Calculated properties

With r2SCAN+rVV10, we obtain for Ca3GaAs3 (space group P63/m) a ΔHf of -1.12 eV atom⁻¹.
With r2SCAN+rVV10, we obtain for CsGeTaS5 (space group P-1) a ΔHf of -1.03 eV atom⁻¹.
With optB88-vdW, we obtain for Cu6SnTeSe4S4 (space group Imm2) a ΔHf of -0.17 eV atom⁻¹.
Calculations on Magnéli phase V5O9 with r²SCAN yield a ΔHf of -2.69 eV atom⁻¹. In the lab, it shows a formation enthalpy of -3393 kJ/mol (powder, 298.15 K, combustion calorimetry).
Calculations on Ba3Ti6Ta2O21 (space group P63/mcm) with r²SCAN yield a ΔHf of -3.19 eV atom⁻¹.
With LDA, we obtain for MnAu4CuGa2 (space group P4/mmm) (remark: not the ground state) a ΔHf of -0.06 eV atom⁻¹.
Calculations on CsRbTiS3 (space group C2/m) with r2SCAN+rVV10 yield a ΔHf of -1.61 eV atom⁻¹.
Calculations on TaCo2Ni (space group P4/mmm) with r²SCAN yield a ΔHf of -0.19 eV atom⁻¹.
Calculations on SrRh6Sb3As (space group P-6m2) with r²SCAN yield a ΔHf of -0.60 eV atom⁻¹.
With r²SCAN, we obtain for V2Pt9Zn (space group P4/mmm) a ΔHf of -0.51 eV atom⁻¹.
Calculations on P2Se7 (space group P-1) with r2SCAN+rVV10 yield a ΔHf of -0.04 eV atom⁻¹.
Calculations on InHf2Zr3N4 (space group C2/m) with BEEF-vdW yield a ΔHf of -0.80 eV atom⁻¹.
With PET-OMat-S+D3(BJ) (machine-learned potential), we obtain for Ga3AsSb2 (space group Pmm2) a ΔHf of -0.14 eV atom⁻¹.
With r²SCAN, we obtain for TiTa3B4 (space group Cm) a ΔHf of -0.92 eV atom⁻¹.
With r²SCAN, we obtain for ScAl2N3 (space group P63mc) a ΔHf of -1.65 eV atom⁻¹.
With r²SCAN, we obtain for AuScHfO5 (space group P1) a ΔHf of -2.66 eV atom⁻¹.
With PBEsol, we obtain for Ba6Al3InO12 (space group Amm2) a ΔHf of -2.73 eV atom⁻¹.
With MS2, we obtain for AuIn (space group I41/amd) (remark: doubtful: it includes the strain energy of another functional's geometry) a ΔHf of -0.11 eV atom⁻¹. Experimentally, AuIn (phase not stated) has a formation enthalpy of -10.8 kcal/mol (298.15 K).
Calculations on NpB2 (space group P6/mmm) with r²SCAN yield a ΔHf of -0.55 eV atom⁻¹.
With r²SCAN, we obtain for MgTiN2 (space group R-3m) a ΔHf of -1.56 eV atom⁻¹.
Calculations on Na2FeF5 (space group C2/c) with HSE06 yield a ΔHf of -2.81 eV atom⁻¹.
With RPA@r2SCAN, we obtain for Ta3W2 (space group I4/mmm) a ΔHf of -0.06 eV atom⁻¹.
With r²SCAN, we obtain for LiCo2Ga (space group Fm-3m) (without spin polarization) a ΔHf of 0.12 eV atom⁻¹.
Calculations on LiErSn (space group P63mc) with r²SCAN yield a ΔHf of -0.73 eV atom⁻¹.